compound & symmetry & case & measured & functional & V/N [Å^3/atom] \\
\hline
Cs3OBr & P6_3/mmc & - & - & r2SCAN+rVV10 & 36.0 \\
CsWO3F & Pmn2_1 & - & - & DFT-r2SCAN & 16.8 \\
rock-salt MgS & Fm-3m & +2% uniaxial strain along [001] & unstrained MgS (Fm-3m): volume = 17.61 Å³/atom (diffraction) & SevenNet-0 (machine-learned potential) & 17.9 \\
Mo2RhAl5 & P4/mmm & - & - & DFT-r2SCAN & 14.8 \\
CaRh2PdB2 & Cmmm & - & - & DFT-r2SCAN & 13.3 \\
Cs2K3Cu7P4 & P3m1 & - & - & DFT-r2SCAN & 25.3 \\
La2SeS2 & Pnma & - & - & DFT-HSE06 & 26.1 \\
manganese metasilicate (MnSiO3) & C2/c & - & MnSiO3 (P-1): volume = 11.60 Å³/atom (diffraction) & r2SCAN+U & 11.6 \\
ferrous fluoride (FeF2) & C2/m & - & FeF2 (P42/mnm): volume = 12.16 Å³/atom (diffraction) & DFT-HSE06 & 13.0 \\
Cr2NCl3 & P2_1/m & - & - & r2SCAN+U & 17.1 \\
hafnium germanate (HfGeO4) & I4_1/a & - & volume = 10.34 Å³/atom (diffraction) & PET-OMAD-S (machine-learned potential) & 10.2 \\
Mg2Pt & I4/mcm & - & - & DFT-r2SCAN & 18.6 \\
Ra2LuPaO6 & Fm-3m & - & - & DFT-r2SCAN & 17.0 \\
PtRuAgAl & F-43m & - & - & PET-OMat-S (machine-learned potential) & 15.1 \\
PdGa2 & Fm-3m & - & - & DFT-r2SCAN & 17.3 \\
Si2O(BO3)2 & P-3 & - & - & DFT-r2SCAN & 12.6 \\
pyrite-type ruthenium disulphide & - & - & volume = 14.72 Å³/atom (diffraction) & DFT-PBE & 15.0 \\
CsB2F7 & P1 & - & - & DFT-PBE & 18.0 \\
Fe2CoP & I-4 & - & - & DFT-PBE & 11.1 \\
β-PtI2 & P21/c & - & - & r2SCAN+D4 & 35.9 \\
zinc-blende ZnSe & - & +1% biaxial strain in the (001) plane & unstrained ZnSe (F-43m): volume = 22.76 Å³/atom (diffraction) & DFT-r2SCAN & 22.9 \\
ScAlAs2 & P3m1 & - & - & HSE06+D3 & 21.3 \\
Nb2Ni11Ga7 & P-3m1 & - & - & DFT-r2SCAN & 12.3 \\
ScAl3C3 & P6_3/mmc & - & volume = 11.68 Å³/atom (diffraction) & MACE-MPA-0 (machine-learned potential) & 11.6 \\